Computed values

formula  symmetry  system  functional  result  lab value
cubic boron monoarsenide  -  -0.8% equibiaxial strain in (111)  GFN1-xTB (tight binding)  V/N 12.9 Å^3/atom  unstrained BAs (F-43m): volume 13.63 Å³/atom (diffraction)
sodalite-type Sr4Al6O12Te  -  gap: HSE06, wavelength: 589, thickness: 500  r²SCAN with spin-orbit coupling, by independent particles and with the shift to HSE06's gap, at long wavelengths  static refractive index (independent-particle approximation with spin-orbit coupling) 1.72; Δn(ω→0) (IPA+SOC) 0.000  -
rutile SnO2  P42/mnm  at 3 GPa  PET-OMAD-S (machine-learned potential)  V/N 12.0 Å^3/atom  SnO2 (P42/mnm) at ambient pressure: volume 11.92 Å³/atom (diffraction)
U4Ge2C3  #123  -  DFT (PBE)  maximum local magnetic moment 2.18 Bohr magnetons; μ_0M_s 0.00 T; magnitude of the spin polarisation P at the Fermi energy 0.0 %; energy by which FM order is favored over the best competing order -14.9 meV per magnetic atom  -
argentic oxide  #14  -  r2SCAN meta-GGA  theoretical density 7.60 g/cm^3; decomposition energy ΔEd (compound minus competing phases) -36 meV per atom; cohesive energy of the solid 3.01 eV per atom  density 7.5 g/cm³ (298 K)
germanium carbide  #166  uniaxial [0001] strain of +2.4%  PBE+D3  effective mass of electrons 0.29 m_0  -
CsNaH2 (cesium sodium hydride)  #152  -  r2SCAN meta-GGA  theoretical density 2.55 g/cm^3; decomposition energy ΔEd (compound minus competing phases) 22 meV per atom; cohesive energy of the solid 1.86 eV per atom  -
Zn2SnGeN4  #31  -  HSE06 hybrid DFT  calculated minimum vertical gap between the valence and conduction bands 1.94 eV  -
HfRuGe (hafnium ruthenium germanide)  #62  spin-restricted  r2SCAN meta-GGA  rigidity modulus 75 GPa; E-modulus 199 GPa  -
selenious anhydride  #92  -  r²SCAN+rVV10  formation energy per atom -0.70 eV per atom  SeO2 (P42/mbc): formation enthalpy -230 kJ/mol (298 K)
defect chalcopyrite zinc selenogallate  -  -  HSEsol  calculated minimum vertical gap between the valence and conduction bands 2.50 eV; theoretical density 5.26 g/cm^3; decomposition energy ΔEd (compound minus competing phases) -28 meV per atom  band gap 2.2 eV (defect chalcopyrite, 298 K, approximate), density 5.21 g/cm³ (defect chalcopyrite, structure type marked uncertain)
U2W2C3 (uranium tungsten carbide)  #12  -  the free ion's multiplets  300 K effective moment of the f-block ion in the free-ion limit 3.7 Bohr magnetons  -
NbTcO6 (niobium technetium oxide)  #146  -  HSE06 hybrid DFT  calculated VBM–CBM gap 2.69 eV  -
RbO3Br  #160  +1% (0001) biaxial strain, out-of-plane dimension fixed  WC  strain energy 0.484 meV per atom; avg. in-plane stress (+ = tension) 0.478 GPa  -
Mg3Ti4V2N9 (magnesium titanium vanadium nitride)  #88  spin-restricted  r2SCAN meta-GGA  theoretical density 4.87 g/cm^3; cohesive energy of the solid 5.76 eV per atom; density of states at the Fermi level 0.384 per eV per atom  -
lithium borofluoride  #22  -  r2SCAN meta-GGA  theoretical density 1.58 g/cm^3; decomposition energy ΔEd (compound minus competing phases) 33 meV per atom; cohesive energy of the solid 5.03 eV per atom  LiBF4 (orthorhombic): density 1.967 g/cm³
KNaSi2O5  P21  -  r2SCAN meta-GGA  theoretical density 2.45 g/cm^3; cohesive energy of the solid 5.55 eV per atom  -
ScZnInO4 (scandium zinc indium oxide)  #160  +2.25% (11-20) biaxial strain, out-of-plane dimension fixed  DFT (PBEsol)  effective mass of electrons 0.24 m_0  -
Al2BAs3  P3m1  on the lattice of Al2BP3  DFT (PBEsol)  average nearest-neighbour interatomic distance 2.184 angstrom; mean first-shell distance at the As site 2.235 angstrom  -
KTaO3  Pm-3m  -  r2SCAN meta-GGA  theoretical density 7.01 g/cm^3; decomposition energy ΔEd (compound minus competing phases) -86 meV per atom; cohesive energy of the solid 6.39 eV per atom  density 6.97 g/cm³ (perovskite)
bismuthyl fluoride  #166  -  DFT (PBE)  theoretical density 8.20 g/cm^3; decomposition energy ΔEd (compound minus competing phases) 62 meV per atom; cohesive energy of the solid 4.01 eV per atom  BiOF (zavaritskite, P4/nmm): density 9.21 g/cm³ (from X-ray cell)
HgTl3Bi intermetallic  #107  -  r²SCAN+rVV10  V/N 29.0 Å^3/atom  -
Ir2RhPt intermetallic  #99  -  PET-MAD-S 1.6 (machine-learned potential)  V/N 14.4 Å^3/atom  -
K2Fe2GeAs4  #132  -  r2SCAN meta-GGA  maximum local magnetic moment 3.18 Bohr magnetons; μ_0M_s 0.00 T; energy by which FM order is favored over the best competing order -392 meV per magnetic atom  -